crystal	space group	case	method	remark	highest phonon wavenumber at q = 0 (without LO–TO splitting) [cm-1]	measured
monoclinic KRbIn2As2O	Cm, #8	+2.25% shear strain between [010] and [100]	r²SCAN	without LO-TO splitting	583	-
orthorhombic Si2Ge3C	Imm2, #44	+2.25% shear strain between [010] and [100]	GFN1-xTB (tight binding)	without LO-TO splitting	498	-
trigonal RbZnCoH6	P312, #149	-	GGA-PBEsol	without LO-TO splitting	1898	-
tetragonal aluminum antimonide	P4_2/mnm, #136	-	GGA-PBEsol	without LO-TO splitting	327	AlSb (F-43m): highest zone-centre phonon = 319 cm⁻¹ (infrared reststrahlen reflectivity)
monoclinic CoNi2Pt3Al6	Pm, #6	-	MACE-MPA-0 (machine-learned potential)	without LO-TO splitting	364	-
monoclinic GaBrI2	C2/m, #12	at 1.5 GPa	HSE06+D3	without LO-TO splitting	287	-
Cd3ZnS3Se	Amm2	-	MACE-MPA-0+D3(BJ) (machine-learned potential)	without LO-TO splitting	297	-
monoclinic HgN4H8Cl2	C2/m, #12	-	PET-OMat-S+D3(BJ) (machine-learned potential)	without LO-TO splitting	3361	-
tetragonal BaRhCoAs2	I-4m2, #119	-	HSE	without LO-TO splitting	283	-
rhombohedral YHfN2	R-3m, #166	-	GGA-PBEsol	without LO-TO splitting	561	-
trigonal PbCdSnS3	P3m1, #156	-	PET-OMAD-S (machine-learned potential)	without LO-TO splitting	258	-
C18H20MnN4O8	P-1	-	r2SCAN+rVV10	without LO-TO splitting	3407	-
trigonal Mg2MnHgTe4	P3m1, #156	on the lattice of Mg2CdHgTe4	r²SCAN	without LO-TO splitting	262	-
monoclinic Ca3Al2P4	C2/c, #15	-	r²SCAN	without LO-TO splitting	435	-
orthorhombic B4NAs3	Pmm2, #25	-	GGA-PBEsol	without LO-TO splitting	881	-
tetragonal HfTaCu	P4/nmm, #129	-	r²SCAN	without LO-TO splitting	180	-